Simulation summary

With r²SCAN, harmonic, at constant volume, we obtain for ZrPt5GaAl [I4mm] a molar heat capacity at constant volume at 298 K (harmonic, r²SCAN) of 190.4 J/(mol K).

With r²SCAN, quasi-harmonic to first order, at constant pressure, with the electrons' part, if any, we obtain for Ca3ErGa2 [Pmc21] a constant-pressure heat capacity Cp at 300 K computed with the r2SCAN functional of 149.4 J/(mol K).

With a learned potential, harmonic, at constant volume, on a structure that the potential relaxed and DFT didn't, we obtain for Ca2PbMoO6 [R3] a lattice specific heat Cv at 298 K (harmonic phonons, ML potential) of 198 J/(mol K).

Calculations on copper monobromide (CuBr) [P63mc] with PET-OMAD-S (machine-learned potential) yield a lowest optical phonon frequency at Γ (imaginary shown as negative) of 29.24 cm-1, an average linear thermal expansion coefficient at 300 K of 19.35 ×10⁻⁶ K⁻¹, a basal-plane linear expansion coefficient α⊥ at 300 K of 29.79 ×10⁻⁶ K⁻¹, an αc at 300 K of -1.522 ×10⁻⁶ K⁻¹, a mean Gruneisen parameter ⟨γ⟩ (300 K) of 1.699 and a heat capacity Cp at 300 K of 49.82 J/(mol K). Experiment gives CuBr (F-43m) a linear thermal expansion coefficient of 15.4 10⁻⁶/K (300 K), a linear thermal expansion coefficient of 15.4 10⁻⁶/K (300 K) and a heat capacity of 54.6 J/(mol K) (300 K).

With r²SCAN, quasi-harmonic to first order, at constant pressure, we obtain for VRuRhZn [P4/nmm] a constant-pressure heat capacity Cp at 300 K computed with the r2SCAN functional of 94.4 J/(mol K).

With PET-OMAD-S (machine-learned potential), we obtain for zinc-blende GaP [F-43m] an average linear thermal expansion coefficient at 300 K of 4.882 ×10⁻⁶ K⁻¹, a mean Gruneisen parameter ⟨γ⟩ (300 K) of 0.635, a heat capacity Cp at 300 K of 44.02 J/(mol K) and a S at 298.15 K of 54.12 J/(mol K). Measurements on it find a linear thermal expansion coefficient of 5.3 10⁻⁶/K (zincblende, 300 K), a Grüneisen parameter of 0.76 (high-temperature value, thermal expansion), a heat capacity of 44.1 J/(mol K) (zincblende, 298.15 K) and a standard entropy of 50.5 J/(mol K) (298.15 K, adiabatic calorimetry).

Calculations on CuSb5S8 [P-1] with a learned potential, harmonic, on a structure that the potential relaxed and DFT didn't yield an upper edge divided by lower edge of the lowest-frequency gap in the phonon spectrum computed with a machine-learning force field (1 without a gap) of 1, a zero-point vibrational energy (ZPVE) from a machine-learning interatomic potential of 32.3 meV atom⁻¹ and a vibrational entropy at 298 K from a machine-learning potential of 497 J/(mol K).

With PET-OMAD-S (machine-learned potential), we obtain for Ag3Pb [Pm-3m] an average linear thermal expansion coefficient at 300 K of 23.75 ×10⁻⁶ K⁻¹, a mean Gruneisen parameter ⟨γ⟩ (300 K) of 2.599, a heat capacity Cp at 300 K of 103.88 J/(mol K) and a S at 298.15 K of 201.88 J/(mol K).

Calculations on hexagonal close-packed osmium (Os) with GGA-PBE yield a S at 298.15 K of 32.91 J/(mol K). In experiments on Os (P63/mmc), the standard entropy is 33 J/(mol K) (298 K).

With PET-MAD, harmonic (on a structure that the potential relaxed and DFT didn't), we obtain for LiBeN [P213] an upper edge divided by lower edge of the lowest-frequency gap in the phonon spectrum computed with a machine-learning force field (1 without a gap) of 1.04, a zero-point vibrational energy (ZPVE) from a machine-learning interatomic potential of 102.1 meV atom⁻¹, a vibrational entropy at 298 K from a machine-learning potential of 27.3 J/(mol K) and a lattice specific heat Cv at 298 K (harmonic phonons, ML potential) of 43.5 J/(mol K).

With GGA-PBEsol, we obtain for wurtzite BP [P63mc] a lowest optical phonon frequency at Γ (imaginary shown as negative) of 209.6 cm-1, an average linear thermal expansion coefficient at 300 K of 2.792 ×10⁻⁶ K⁻¹, a basal-plane linear expansion coefficient α⊥ at 300 K of 2.711 ×10⁻⁶ K⁻¹, an αc at 300 K of 2.955 ×10⁻⁶ K⁻¹, a mean Gruneisen parameter ⟨γ⟩ (300 K) of 0.673 and a heat capacity Cp at 300 K of 29.42 J/(mol K). In the lab, BP (F-43m) shows a linear thermal expansion coefficient of 3.6 10⁻⁶/K (300 K) and a linear thermal expansion coefficient of 2.94 10⁻⁶/K (300 K, handbook value). In the lab, BP (cubic, F-43m) shows a heat capacity of 29.6 J/(mol K). In the lab, BP (zincblende, F-43m) shows a linear thermal expansion coefficient of 3.65 10⁻⁶/K.

Calculations on LiH [Fm-3m] with GGA-PBE (remark: doubtful) yield an average linear thermal expansion coefficient at 300 K of 30.39 ×10⁻⁶ K⁻¹, a mean Gruneisen parameter ⟨γ⟩ (300 K) of 1.164, a heat capacity Cp at 300 K of 28.24 J/(mol K) and a S at 298.15 K of 19.032 J/(mol K). Experiment gives it a linear thermal expansion coefficient of 41.9 10⁻⁶/K (polycrystal, 300 to 533 K, mean, pressed rods, dilatometry), a heat capacity of 27.87 J/(mol K) (298 K) and a standard entropy of 20 J/(mol K) (298.15 K, evaluated compilation).

With PET-OMAD-S (machine-learned potential), we obtain for RuCoSi2 [P4/mmm] a lowest optical phonon frequency at Γ (imaginary shown as negative) of 128.1 cm-1, an average linear thermal expansion coefficient at 300 K of 11.72 ×10⁻⁶ K⁻¹, a basal-plane linear expansion coefficient α⊥ at 300 K of 13.31 ×10⁻⁶ K⁻¹, an αc at 300 K of 8.555 ×10⁻⁶ K⁻¹, a mean Gruneisen parameter ⟨γ⟩ (300 K) of 2.612 and a heat capacity Cp at 300 K of 91.24 J/(mol K).

Calculations on magnesium thioaluminate (MgAl2S4) [Pc] with PBEsol, harmonic yield a top-to-bottom frequency ratio of the lowest-lying gap in the PBEsol phonon spectrum (1 when there is no gap) of 1.03, an E_ZPE from PBEsol phonons of 49.8 meV atom⁻¹ and a PBEsol vibrational entropy S_vib at 298 K of 174.3 J/(mol K).

Calculations on AuAlGa [F-43m] with PET-OMAD-S (machine-learned potential) yield an average linear thermal expansion coefficient at 300 K of 13.55 ×10⁻⁶ K⁻¹, a mean Gruneisen parameter ⟨γ⟩ (300 K) of 1.791, a heat capacity Cp at 300 K of 72.30 J/(mol K) and a S at 298.15 K of 108.75 J/(mol K).

Calculations on KRh2P2 [I4/mmm] with GGA-PBEsol yield a lowest optical phonon frequency at Γ (imaginary shown as negative) of 99.09 cm-1, an average linear thermal expansion coefficient at 300 K of 15.74 ×10⁻⁶ K⁻¹, a mean Gruneisen parameter ⟨γ⟩ (300 K) of 1.192, a heat capacity Cp at 300 K of 115.20 J/(mol K) and a S at 298.15 K of 145.60 J/(mol K).

With a learned potential, harmonic, on a structure that the potential relaxed and DFT didn't, we obtain for SrZn2Sb2 [P-3m1] (element: Sr) an upper edge divided by lower edge of the lowest-frequency gap in the phonon spectrum computed with a machine-learning force field (1 without a gap) of 1, a zero-point vibrational energy (ZPVE) from a machine-learning interatomic potential of 21.7 meV atom⁻¹, a vibrational entropy at 298 K from a machine-learning potential of 210.0 J/(mol K), an average vibrational frequency of Sr from a machine-learning potential of 107 cm-1 and an rms displacement of Sr along one axis at 298 K from a machine-learned potential of 0.110 Å.

With PBEsol, quasi-harmonic to first order, at constant pressure, we obtain for hexagonal lanthanum(III) phosphate (LaPO4) an isobaric heat capacity Cp at 300 K (PBEsol) of 103.8 J/(mol K). In the lab, LaPO4 (P21/c) shows a heat capacity of 101.55 J/(mol K) (298 K).

With GGA-PBEsol, we obtain for Rb4I3Br [Pm-3m] a direction-averaged optical dielectric constant of 2.797, an average linear thermal expansion coefficient at 300 K of 43.75 ×10⁻⁶ K⁻¹, a mean Gruneisen parameter ⟨γ⟩ (300 K) of 1.728, a heat capacity Cp at 300 K of 211.60 J/(mol K), a S at 298.15 K of 469.68 J/(mol K) and a directionally averaged long-wavelength refractive index of 1.672.

Calculations on LaRhSi2B [I4mm] with PET-OMat, quasi-harmonic to first order, at constant pressure, on a structure that the potential relaxed and DFT didn't yield a Cp at 300 K (MLIP) of 115.5 J/(mol K).

Calculations on cubic aluminium antimonide (AlSb) with PET-OMAD-S (machine-learned potential) yield an average linear thermal expansion coefficient at 300 K of 2.378 ×10⁻⁶ K⁻¹, a mean Gruneisen parameter ⟨γ⟩ (300 K) of 0.274, a heat capacity Cp at 300 K of 45.50 J/(mol K) and a S at 298.15 K of 65.32 J/(mol K). In experiments on it, the linear thermal expansion coefficient is 4.2 10⁻⁶/K (sphalerite, 300 K), the Grüneisen parameter is 0.6 (high-temperature value, thermal expansion), the heat capacity is 46.4 J/(mol K) (zincblende, 298.15 K) and the standard entropy is 15.53 cal/(mol K) (298 K).

With GGA-PBEsol, we obtain for SrPb [Cmcm] a lowest optical phonon frequency at Γ (imaginary shown as negative) of 36.70 cm-1, an average linear thermal expansion coefficient at 300 K of 18.04 ×10⁻⁶ K⁻¹, a mean Gruneisen parameter ⟨γ⟩ (300 K) of 1.453, a heat capacity Cp at 300 K of 51.04 J/(mol K) and a S at 298.15 K of 103.12 J/(mol K).

With GGA-PBEsol, we obtain for fcc lanthanum metal (La) a heat capacity Cp at 300 K of 25.98 J/(mol K) and a S at 298.15 K of 58.77 J/(mol K). Experiment gives La (Mg type) a standard entropy of 13.6 cal/(mol K) (298 K). Experiment gives La (hexagonal, P63/mmc) a heat capacity of 27.11 J/(mol K).

With PBEsol, quasi-harmonic to first order, at constant pressure, with the electrons' part, if any, we obtain for B2 LaMg [Pm-3m] an isobaric heat capacity Cp at 300 K (PBEsol) of 50.0 J/(mol K).